First-principles data

| formula | symmetry | case | functional | remark | result | experiment |
|---|---|---|---|---|---|---|
| PbRa<sub>3</sub>Se<sub>4</sub> | Cmmm, no. 65 | - | HSE06 hybrid DFT | - | theoretical band gap 2.81 eV | - |
| Sb2Te5 | C2/m | (20-1) surface, ending in Te over Te and Sb | r2SCAN+rVV10 | - | theoretical gap at face 0.41 eV | - |
| Nb<sub>2</sub>AsP | Pmc2<sub>1</sub>, no. 26 | - | HISS | - | volume 17.0 Å³/atom | - |
| OsRuSrP<sub>2</sub> | I-4m2, no. 119 | - | r2SCAN meta-GGA | - | volume 18.6 Å³/atom | - |
| CuAl | P6/mmm, no. 191 | +2.4% strain along [1-100], no Poisson relaxation | HSEsol | doubtful: differences from other cells or methods may come from unequal k-meshes, smearings or other settings; without LO-TO splitting | highest zone-center phonon frequency 345 cm-1 | - |
| MnBi(10-10) [P6<sub>3</sub>/mmc]/Cs<sub>2</sub>GeF<sub>6</sub>(110) [Fm-3m] | - | - | r2SCAN+rVV10 | this method failed a lab check: work of separation | work of separation 0.213 J/m² | - |
| V<sub>3</sub>NiO<sub>8</sub> | P1, no. 1 | - | r2SCAN+U | - | electrons per atom (filled shells, Ni 3d) 8.1; band centre from the valence band top (filled shells, Ni 3d) -3.19 eV; electrons per atom (filled shells, V 3d) 2.9; band centre from the valence band top (filled shells, V 3d) -4.42 eV; electrons per atom (filled shells, O 2p) 4.8; band centre from the valence band top (filled shells, O 2p) -3.90 eV | - |
| (NH4)3P3O6N3H3·H2O | P21 | - | r2SCAN+rVV10 | - | energy above hull 14 meV/atom; cohesive energy 4.01 eV/atom; density 1.81 g/cm³ | - |
| Al<sub>2</sub>Cu<sub>3</sub>Ag<sub>2</sub> | C2/m, no. 12 | - | PET-MAD-S 1.6 (machine-learned potential) | - | lowest optical phonon at the zone centre (negative if imaginary) 86.77 cm⁻¹ | - |
| BiPdAs | P2<sub>1</sub>3, no. 198 | (0 0 1) facet, 6.3-Å-thick slab | HSE06 hybrid DFT | doubtful | density of states within about 0.2 eV of the Fermi level 0.281 states/eV per atom | - |
| Ca2InS3 | P-3m1 | (10-12) surface | r2SCAN+rVV10 | - | surface ionization energy 4.19 eV | - |
| YBO<sub>3</sub> | Pnma, no. 62 | - | r2SCAN meta-GGA | - | volume 12.0 Å³/atom | YBO3 (Cmcm): volume = 10.89 Å³/atom (diffraction) |
| CoRuCaSi<sub>2</sub> | I-4m2, no. 119 | - | MACE-MPA-0 (machine-learned potential) | - | lowest optical phonon at the zone centre (negative if imaginary) 157.0 cm⁻¹ | - |
| TiCu<sub>2</sub>Al contact to Ge(111) | - | - | r2SCAN meta-GGA | - | interface energy 0.51 J/m² | - |
| beta-SiB<sub>3</sub> | - | p-type carriers | r2SCAN + SOC | - | Seebeck coefficient at 300 K (doping 1e+18 per cm³) 503 μV/K; Seebeck coefficient at 300 K (doping 1e+19 per cm³) 307 μV/K; Seebeck coefficient at 300 K (doping 1e+20 per cm³) 136 μV/K; Seebeck coefficient at 300 K (doping 1e+21 per cm³) 75 μV/K | - |
| zircon-type HfSiO<sub>4</sub> | - | substitutional lanthanum on the hafnium site complexed with substitutional boron on the silicon site (LaHf–BSi) | HSE06 hybrid DFT | the host may rearrange around B_Si–La_Hf(+1) | binding energy (positive if they attract) (Fermi level at the valence band's top) 0.95 eV | - |
| V<sub>9</sub>O<sub>22</sub> | P2<sub>1</sub>/m, no. 11 | - | r2SCAN+U | - | bulk modulus 74 GPa | - |
| PtIrGe | F-43m, no. 216 | - | DFT-LDA | - | lowest optical phonon at the zone centre (negative if imaginary) 166.2 cm⁻¹ | - |
| In<sub>2</sub>SbTe<sub>5</sub> | P1, no. 1 | - | r2SCAN+rVV10 | - | density 5.87 g/cm³; energy above competing phases 27 meV/atom; cohesive energy 2.85 eV/atom; states at Fermi level 0.05 per eV per atom | - |
| InAs/InAsP (P content 37.5%) heterostructure on InP(001) | - | - | HSE06 + SOC | - | electron barrier from the first layer into the second 0.181 eV; hole barrier from the first layer into the second 0.197 eV; theoretical first layer's gap 0.319 eV; theoretical second layer's gap 0.697 eV | - |
| 2H-WTe<sub>2</sub> | P6<sub>3</sub>/mmc, no. 194 | - | rev-vdW-DF2 | - | volume 25.5 Å³/atom | - |
| AlSbSe<sub>3</sub> | Cmc2<sub>1</sub>, no. 36 | - | r2SCAN+rVV10 | - | volume 27.6 Å³/atom | - |
| PbSc2O2 | I4/mmm | - | r2SCAN meta-GGA | - | net magnetic moment 0.00 μB/atom | - |
| Ca6Sn2Ge | P-62m | at 300 K | r2SCAN meta-GGA | - | frequency below which heat is carried (50%) 43 cm-1; frequency below which heat is carried (90%) 116 cm-1 | - |